First-principles data

Task: estimate the r²SCAN+rVV10 result for a-Se39Ge38Sb23 (remark: a learned potential made the glass).
Answer: mass density 5.08 g cm⁻³

Task: estimate the r²SCAN result for enargite-type Cu3PS4.
Answer: lattice parameter a 7.220 Å, unit cell dimension b 6.291 Å and cell parameter along the c axis 6.038 Å
When Cu3PS4 (Pmn21) is measured, a = 7.289, b = 6.334, c = 6.083 Å (single crystal, 296 K, single-crystal XRD, on the paper's own axes).

Q: What does r²SCAN give for Ti5Fe4Al (P4/mmm)?
A: The Curie temperature (Tc) is 921 K, the T_MF is 1220 K and the paramagnetic Curie temperature θ_p is 1160 K.

Q: What does r²SCAN give for Cs2PbF5 (Immm)?
A: The wavelength of the reflectance dip is 570 nm and the R_min at the reflectivity dip is 4 %.

Q: What does MACE-MPA-0 (machine-learned potential) give for ordered In1.5Ga0.5Se3 (R3) (lattice parameters set to In3GaS6 values)?
A: The min. optical phonon freq. at Γ (imag. as negative) is 33.73 cm^-1.

Task: estimate the r²SCAN result for Cd16Be7RhO24 (P1).
Answer: volume 12.4 A^3/atom

Q: What does r²SCAN give for Ni2Al2Si (P-3m1)?
A: The absolute value of eQV_zz/h at the aluminum nucleus is 6.02 MHz, the frequency of the uppermost Al NQR line is 1.80 MHz, the EFG tensor eigenvalue V_zz for Si is 5.04 ×10²¹ V/m² and the EFG asymmetry (Si) is 0.00.

Q: What does r²SCAN give for Sc2AgIn (P4/mmm)?
A: The EFG tensor eigenvalue V_zz for In is 3.70 ×10²¹ V/m², the EFG asymmetry (In) is 0.00, the absolute value of eQV_zz/h at the indium nucleus is 69.1 MHz and the frequency of the uppermost In NQR line is 11.5 MHz.

Q: What does r²SCAN+rVV10 with HSE06 band edges give for AlOCl on ZrS2?
A: The conduction band offset E_c(top layer) − E_c(bottom layer) is 3.67 eV.

Task: estimate the rev-vdW-DF2 result for Ge2S3H2 (R-3) ((0001) biaxial strain, ε = -1.5%).
Answer: total energy per atom referenced to zero strain 0.711 meV atom⁻¹ and mean in-plane normal stress in the tension-positive convention -0.284 GPa

Q: What does r²SCAN give for LaNiRhGaP (P4/nmm)?
A: The bare conduction-electron plasma energy E_p is 4.51 eV, the smallest eigenvalue of the unscreened plasma frequency tensor is 3.93 eV, the energy of the lowest-lying plasmon is 14.45 eV, the plasmonic figure of merit −ε′/ε″ at 633 nm is 0.08, the solar absorptance of an opaque sample is 44 % and the visible light transmittance of a 10 nm film is 29 %.

Task: estimate the r²SCAN+SOC result for MoNiP8 (P-31c) (remark: The undoped crystal's own electrons and holes change the coefficient by 10 μV/K or more up to 10²¹ per cm³ at 300 K, up to 10²¹ at 600 K and up to 10²¹ at 900 K, and the second set's often at heavier doping and lower temperature too. Those values hang on the overlap, and on giving electrons and holes the same relaxation time. r2SCAN can close a real gap. HSE06 gives these bands no gap).
Answer: intrinsic Seebeck coefficient at 300 K 10 μV/K, intrinsic Seebeck coefficient at 600 K 9 μV/K and intrinsic Seebeck coefficient at 900 K 15 μV/K

Task: estimate the r²SCAN result for Pt7Ag4 (C2/m).
Answer: average Bader charge of Pt -0.12 e and average Bader charge of Ag 0.21 e

Q: What does r²SCAN give for HgBeS2 (I-42d)?
A: The first-order pressure coefficient of the electronic gap is 35.6 meV/GPa, the calculated V(dE_g/dV) is -2.71 eV, the calculated direct band gap deformation potential ∂E_g,dir/∂ln V is -2.71 eV and the modulus of hydrostatic compression is 76.1 GPa.

Q: What does r²SCAN+rVV10 give for ML PtTe2 on a Cu (100) electrode?
A: The W_ad (unrelaxed) is 1.34 J/m^2, the interface distance d is 2.35 Å, the contact work function is 4.68 eV and the vacuum-level shift ΔE_vac upon sheet adsorption is -0.0505 eV.

Q: What does r²SCAN+rVV10 give for AlGaAs2 (112) [zincblende (110)] grown on CuGaSe2 (110), fit 2?
A: The ideal work of separation is 1.44 J/m^2, the minimum film–substrate interatomic distance is 2.33 Å and the interfacial dipole shift is -0.06 eV.

Task: estimate the r²SCAN+U+rVV10 result for RbSn2VBr8 (P-1).
Answer: calculated band gap E_g 0.97 eV

Q: What does r²SCAN shifted to the HSE06 gap give for CrTiO4(SO4) (P1)?
A: The direct absorption onset at α = 1 μm⁻¹ is 3.14 eV, the calculated onset energy in excess of the band gap E_g is 0.07 eV, the direct absorption onset at α = 10 μm⁻¹ is 3.57 eV, the absorption coefficient at 589 nm from direct transitions is 0.00 per μm and the photovoltaic efficiency limit of a 0.5 μm film from direct optical transitions is 3.2 %.

Task: estimate the r²SCAN result for Sc2RhIn (P4/mmm) (remark: metallic, and in good metals electrons carry most of the heat).
Answer: bulk/shear modulus ratio 2.52, compressional wave velocity 4.69 km/s, S-wave velocity V_S 2.39 km/s, mean acoustic wave velocity 2.68 km/s, characteristic Debye temperature Θ 296 K and minimum lattice thermal conductivity 0.73 W/m-K

Q: What does r²SCAN give for Ti10Ge6C (P-31m)?
A: The bare conduction-electron plasma energy E_p is 2.21 eV, the smallest eigenvalue of the unscreened plasma frequency tensor is 1.69 eV, the energy of the lowest-lying plasmon is 18.78 eV, the solar absorptance of an opaque sample is 49 %, the visible light transmittance of a 10 nm film is 26 % and the hyperbolic bandwidth is 0.00 eV.

Q: What does rMS-RPBEl give for Mn4SnSe8 (R-3m) (spin-restricted)?
A: The near-Fermi-level density of states (DOS, window half-width ≈ 0.4 eV) is 1.469 states/eV per atom.

Q: What does r²SCAN give for L12 MnPd3 (Pm-3m)?
A: The E_form is -0.36 eV/atom.

Task: estimate the r²SCAN shifted to the HSE06 gap result for ordered Hg0.5Zn0.5S (R3m).
Answer: refractive index n (λ → ∞) 2.56, ε_inf 6.55, optical constant n at 589 nm 2.75, static electronic birefringence 0.086, birefringence at a wavelength of 589 nm 0.259 and direct absorption onset at α = 1 μm⁻¹ 1.43 eV

Task: estimate the r²SCAN+rVV10 result for a-In2O3-Al2O3-SnO2 (30.5 mol% SnO2 and 18.6 mol% Al2O3, balance In2O3) (remark: a learned potential made the glass).
Answer: mass density 6.225 g cm⁻³, tensile modulus 117.092 GPa, average coordination number of the cations 5.487, mean bond length ⟨d⟩ 2.078 Å and formation energy -2.086 eV/atom

Task: estimate the r²SCAN result for Sc4S3 (Cmmm).
Answer: C_abs/V of a small sphere in water (400–700 nm) 37 μm²/μm³ and C_abs/V of a small sphere in water (700–1350 nm) 6.0 μm²/μm³

Q: What does r²SCAN+rVV10 shifted to the HSE06 gap give for TiS3 (P21/m)?
A: The index of refraction for b-polarized light (589 nm) is 2.59, the index of refraction at 589 nm almost perpendicular to the ab-plane is 3.35 and the n(589 nm) at 3° from the a axis is 3.52.

Task: estimate the r²SCAN+rVV10 result for Ce3Au3Bi4 (I-43d).
Answer: EFG tensor eigenvalue V_zz for Bi -47.1 ×10²¹ V/m², EFG asymmetry (Bi) 0.00, absolute value of eQV_zz/h at the bismuth nucleus 481 MHz and frequency of the uppermost Bi NQR line 80.1 MHz

Q: What does r²SCAN give for Sr3RuC4 (C2/m)?
A: The C_abs/V of a small sphere in water (400–700 nm) is 20 μm²/μm³ and the C_abs/V of a small sphere in water (700–1350 nm) is 7.0 μm²/μm³.

Task: estimate the HSE06+D3(BJ) result for Cu2Se3 (R-3m).
Answer: calculated band gap E_g 0.00 eV

Task: estimate the r²SCAN result for BaZrSi2O7 (P21/c).
Answer: absolute value of eQV_zz/h at the zirconium nucleus 18.3 MHz and frequency of the uppermost Zr NQR line 5.43 MHz

Q: What does r²SCAN+SOC give for Li2SrAsH (Cmcm)?
A: The energy separation of the spin-split valence bands is 0.00 meV, the valence-band spin-splitting coefficient α is 0.00 eV Å, the spin-orbit-induced spin splitting in the conduction band is 0.00 meV and the coefficient α of the linear-in-k spin splitting in the conduction band is 0.00 eV Å.

Q: What does r²SCAN give for Mn2FePt8 (C2/m)?
A: The DOS(E_F) is 0.78 per eV per atom.